First-principles data

1. Nb<sub>2</sub>La<sub>2</sub>CaO<sub>9</sub> (#139): LAK theoretical minimum direct energy gap 2.478 eV
2. LaEu2Rh (Cmcm): DFT-r2SCAN first-neighbor distance r(La–Rh) 2.69 angstrom, first-neighbor distance r(Eu–Rh) 3.15 angstrom
3. CoPtCu2Al4 (P4mm): SevenNet-0 (machine-learned potential) G<sub>Hill</sub> 18.39 GPa, VRH-averaged elastic modulus E 52.81 GPa, C<sub>11</sub> 149.7 GPa, C<sub>12</sub> 140.0 GPa, C<sub>13</sub> 131.6 GPa, C<sub>33</sub> 140.9 GPa
4. CrB-type calcium monosilicide: DFT-r2SCAN phonon cutoff frequency 381 cm^-1, average phonon frequency 209 cm^-1, equivalent Debye temperature for the first phonon frequency moment 401 K, maximum phonon gap 72 cm^-1, vibrational zero-point energy 38.8 meV/atom, constant-volume specific heat (Cv, 298 K) 0.668 J g⁻¹ K⁻¹
5. TaB<sub>2</sub> (10-11) (P6/mmm) on top of Al<sub>2</sub>O<sub>3</sub> (100) (C2/m): r2SCAN+rVV10 (remark: this method failed a lab check: work of separation) W<sub>sep</sub> 0.70 J/m2
6. Sr2Pt7Al12 (P-6): DFT-r2SCAN abs. cross section per particle volume (small sphere in water, 400–700 nm) 19 μm²/μm³, abs. cross section per particle volume (small sphere in water, 700–1350 nm) 4.6 μm²/μm³
7. ordered Ta<sub>0.5</sub>Nb<sub>0.5</sub>O<sub>2</sub> (#31): MACE-MPA-0 (machine-learned potential) formation energy from the elements -2.7 eV per atom
8. NaB12CP (Ima2): DFT-r2SCAN formation energy from the elements -0.3 eV per atom
9. trisilver arsenate (#218): PET-MAD-S 1.6 (machine-learned potential) volume per atom 15 Å³ per atom [experiment: volume 14.31 Å³/atom (diffraction)]
10. La<sub>2</sub>MgCa (#123), Sr<sub>Ca</sub>, 1-in-8 replacement: AM05 DOS near E<sub>F</sub> (about ±0.4 eV) 1.297 states/eV per atom
11. PbSi<sub>7</sub>C<sub>8</sub> (#160): DFT-r2SCAN volume per atom 11 Å³ per atom
12. TiBa<sub>4</sub>N<sub>4</sub> (#2), Ba<sub>i</sub>: r2SCAN with HSE06 band edges (remark: further charges may be stable) photoluminescence linewidth at 300 K for recombination of a valence-band hole with the defect in charge state +1 0.36 eV
13. ScMnZnS<sub>4</sub> (#74), at a temperature of 600 K: DFT-r2SCAN (remark: metallic, and in good metals electrons carry most of the heat; the lattice part leaves out scattering by electrons, so may be too high) lattice thermal conductivity along the a axis within a single 100 nm grain 2.1 W/m-K, κ<sub>L</sub> along b in a single 100 nm grain 1.9 W/m-K, c-axis lattice thermal conductivity of a single 100 nm grain 1.9 W/m-K
14. IrLaO<sub>3</sub> (100) surface (#62), terminated by 2 O over La: DFT-r2SCAN perpendicular relaxation of the outermost oxygen atoms away from the slab's central plane -0.11 angstrom
15. NpLi<sub>4</sub>O<sub>5</sub> (#87): r2SCAN shifted to the HSE06 gap refractive index in the long-wavelength limit 1.97, ε<sub>∞</sub> 3.87, real part of the complex refractive index at 589 nm 2.01, static electronic birefringence 0.105, optical birefringence at 589 nm 0.107, Abbe number V<sub>d</sub> 33
16. wurtz-kesterite ZnAg<sub>2</sub>SiS<sub>4</sub>, Al<sub>Zn</sub>, optimal growth conditions for forming the defect: r2SCAN with HSE06 band edges formation energy E<sub>f</sub> of the defect with charge +1 for a Fermi level at the top of the valence band -0.88 eV, formation energy E<sub>f</sub> of the defect with charge -1 for a Fermi level at the top of the valence band 4.60 eV
17. AlGa<sub>2</sub>Cu<sub>2</sub>Sr (#63): DFT-r2SCAN average Sr Bader charge 1.32 e, average Cu Bader charge -0.63 e, average Ga Bader charge -0.51 e, average Al Bader charge 0.97 e
18. USn₄Se₇ (#8): r2SCAN+rVV10 U 6d partial density of states at the Fermi level per eV per U atom 0.17, U 5f partial density of states at the Fermi level per eV per U atom 0.93, Sn 5s partial density of states at the Fermi level per eV per Sn atom 0.19, Sn 5p partial density of states at the Fermi level per eV per Sn atom 0.069, Se 4p partial density of states at the Fermi level per eV per Se atom 0.21
19. V2Sb(PO4)3 (C2/c): r2SCAN+U volume per atom 13 Å³ per atom
20. beta-anhydrous magnesium sulfate, N<sub>O</sub>, 4c position, (x, y, z) = (0.35, 0.25, 0.46): r2SCAN with HSE06 band edges (+/0) level relative to the valence band maximum 1.16 eV, (+/0) level's depth below the conduction band minimum 6.68 eV, (0/−) level relative to the valence band maximum 3.02 eV, (0/−) level's depth below the conduction band minimum 4.82 eV
21. SrTl (100) (Pm-3m) on top of MnIr (112) (P4/mmm): r2SCAN+rVV10 W<sub>sep</sub> 2.93 J/m2, shortest nearest-neighbour distance across the interface 2.77 angstrom, contact potential difference -0.21 eV
22. CuRu<sub>2</sub>Y<sub>4</sub> (#166): DFT-r2SCAN average Y Bader charge 1.42 e, average Ru Bader charge -2.35 e, average Cu Bader charge -0.99 e
23. A15 trimolybdenum silicide (110) surface: DFT-r2SCAN WF 4.6 eV
24. Al<sub>2</sub>CuMn (#139): DFT-r2SCAN formation energy from the elements -0.2 eV per atom